ordered ZrIn0.8Al0.2 (P4/m) by r2SCAN → volume per atom 21.4 Å³/atom
CdRhTe (F-43m) by WC → volume per atom 21.1 Å³/atom
ZrGeTe (P4/nmm) by r2SCAN+D4 → volume per atom 23.2 Å³/atom [experiment: volume 21.42 Å³/atom (diffraction)]
MgAl2Se4 (P-42m), P222-ordered by HSE06 → volume per atom 25.3 Å³/atom
Mo8CuAg (P-1) by r2SCAN → volume per atom 15.5 Å³/atom
NaTl2PbBr5 (Cmc21) by r2SCAN+rVV10 → volume per atom 32.6 Å³/atom
In3GaP3As (Cm), (001) biaxial strain, ε = +2.4% by HSE06 → volume per atom 25.6 Å³/atom
NbAl2C3 (R3m) by r2SCAN+rVV10 → volume per atom 11.9 Å³/atom
FrTiBr3 (C2/m) by r2SCAN+U+rVV10 → volume per atom 33.0 Å³/atom
Cu6SnSb (Fm-3m) by r2SCAN → volume per atom 14.2 Å³/atom
Ta5Se4 (I4/m) by r2SCAN → volume per atom 18.5 Å³/atom
BeHgGe2As4 (I-4) by r2SCAN → volume per atom 22.4 Å³/atom